Computed values

According to r2SCAN+rVV10, C4H12N4O6 [C2/c] has a G of 6.5 GPa, an elastic modulus of 17.4 GPa, a Poisson's ratio of 0.34, a mass density of 1.64 g/cm³, a bulk modulus (K) of 15.6 GPa and a Ranganathan–Ostoja-Starzewski anisotropy index of 2.0.

At the BSE on r2SCAN level, triclinic RuP4 shows a P K-edge linear dichroism of 0.48 Mb and a BSE core-exciton binding energy of the first P K-edge peak of -0.6 eV.

At the HSE06 level, a (100) slab of intermetallic HfPd2Cu [Pmmn] (4.5 Å thick) (remark: doubtful: it includes the strain energy of another functional's geometry) shows an E_surf of 1.49 J m-2.

According to r2SCAN, intermetallic BaRh2Sn2 [P2_1/c] has a main component V_zz of the EFG tensor at Ba of 9.06 ×10²¹ V/m², an EFG asymmetry parameter η at the Ba site of 0.91, a magnitude of the Ba quadrupole coupling constant of 51.7 MHz and a highest Ba NQR frequency of 29.2 MHz.

According to r2SCAN, La7Ni2Ag [P4/mbm] has a number of electrons in occupied 4d states per Ag atom of 9.7 and an occupied Ag 4d band center relative to the Fermi level of -4.95 eV.

At the r2SCAN level, the (010) surface of La(SO4)Cl [P21/c] (ending in La over O) shows an energy of filled surface states above the top of the valence band of 0.13 eV, a depth of empty surface states below the conduction band minimum of 0.13 eV and a mean in-plane tensile surface stress of -0.9 N/m.

When ZnTe (F-43m) is measured, the volume is 28.08 Å³/atom (diffraction). At the HSE06 level, ZnTe (zinc telluride) [P6_3/mmc] shows a V/N of 23.8 Å³ per atom.

At the r2SCAN+rVV10 level, Ba2Au2SbAs [P-6m2] shows an Im ε_inter at ħω = 3 eV of 9.7 and an Im ε_inter at ħω = 5 eV of 6.6.

At the r2SCAN level, Tl3PO4 [P6_3] (remark: signs depend on the cell's orientation) shows a r33 of 8.58 pm/V, a r51 of -1.20 pm/V, a r13 of -0.43 pm/V and a r41 of -0.23 pm/V.

According to r2SCAN+rVV10, AgSbH2Cl8 [C2/m] has a m_e*[010] of 1.7 m₀, an effective mass of electrons along the crystallographic a axis of 4.8 m₀ and an electron effective mass perpendicular to the ab plane of 9.4 m₀.

According to r2SCAN with HSE06 band edges, the point defect V_Si in Ca4SiN4 [P2_1/c] has a number of unpaired electrons (q = +4) of 0.00, a number of unpaired electrons (q = +3) of 1, a number of unpaired electrons (q = +2) of 0.00, a number of unpaired electrons (q = +1) of 1 and a number of unpaired electrons (q = -1) of 1.

According to r2SCAN+U, WO2F [Pc] has an enthalpy of formation of -2.34 eV/atom.